Computed values

Crystal & Space group & System & Theory & Remark & Highest optical phonon frequency at Γ [1/cm] & experiment \\
\hline
MgRhF$_{6}$ & No. 149 & - & DFT-r2SCAN & without LO-TO splitting & 614 & - \\
Ca$_{5}$Si$_{3}$ & No. 140 & - & DFT-r2SCAN & without LO-TO splitting & 384 & - \\
ScHfCo$_{4}$ & No. 216 & - & PET-OMat-S (machine-learned potential) & without LO-TO splitting & 315 & - \\
BaZrTeO$_{6}$ & No. 163 & - & DFT-r2SCAN & without LO-TO splitting & 687 & - \\
MoIr$_{5}$ & No. 65 & - & GAM & without LO-TO splitting & 233 & - \\
KWOsO6 & P312 & - & PET-OMat-S (machine-learned potential) & without LO-TO splitting & 747 & - \\
CaV$_{4}$O$_{10}$ & No. 25 & - & r²SCAN+U & without LO-TO splitting & 1061 & - \\
Cd$_{3}$Se$_{2}$Te & No. 156 & - & Stillinger-Weber (force field) & without LO-TO splitting & 250 & - \\
Ag2CdGeO4 & I-4 & - & DFT-r2SCAN & has imaginary modes; without LO-TO splitting & 722 & - \\
BaSiF6 & R-3m & +3% uniaxial strain along [0001] & DFT-PBEsol & without LO-TO splitting & 694 & - \\
KIBr$_{2}$ & No. 166 & - & DFT-HSE06 & without LO-TO splitting & 167 & - \\
AgZr2Al & P4/mmm & - & DFT-r2SCAN & without LO-TO splitting & 302 & - \\
MgInAlO$_{4}$ & No. 160 & - & vdW-DF-cx & without LO-TO splitting & 706 & - \\
CdIn$_{2}$PbO$_{6}$ & No. 148 & - & DFT-r2SCAN & without LO-TO splitting & 598 & - \\
silver(I) iodide (AgI) & No. 67 & - & PBEsol+D3(BJ)-ATM & doubtful: it relaxed to a cell whose proportions differ from the given one's by over 8%; without LO-TO splitting & 222 & AgI (P63mc): highest zone-centre phonon 112 cm⁻¹ (nanostructure, Raman scattering) \\
Zn$_{2}$Fe$_{2}$OTe$_{3}$ & No. 115 & - & DFT-r2SCAN & without LO-TO splitting & 324 & - \\
VCu$_{3}$ & No. 225 & - & DFT-HSE06 & without LO-TO splitting & 263 & - \\
Ho$_{3}$GaS$_{6}$ & No. 36 & - & DFT-r2SCAN & without LO-TO splitting & 376 & - \\
CaIrAu & No. 74 & - & PET-OMat-S (machine-learned potential) & without LO-TO splitting & 205 & - \\
C5H3ClN2O2 & P1 & at 2 GPa & r²SCAN+D3(BJ) & without LO-TO splitting & 3236 & - \\
MgCdO2 & R-3m & +0.8% biaxial strain in the (0001) plane & DFT-PBEsol & without LO-TO splitting & 486 & - \\
Ba$_{2}$Te$_{3}$O$_{8}$ & No. 15 & - & r²SCAN+rVV10 & without LO-TO splitting & 775 & - \\
MgCdSeS & No. 25 & -2.25% biaxial strain in the (001) plane & HSE03 & without LO-TO splitting & 279 & - \\
InAg$_{4}$Sn & No. 12 & - & DFT-PBEsol & without LO-TO splitting & 155 & - \\